First-principles data

[r2SCAN] tetragonal CoCeGeH (space group #129): atomic volume = 15.4 A^3/atom; vs lab value: volume = 15.78 Å³/atom (diffraction)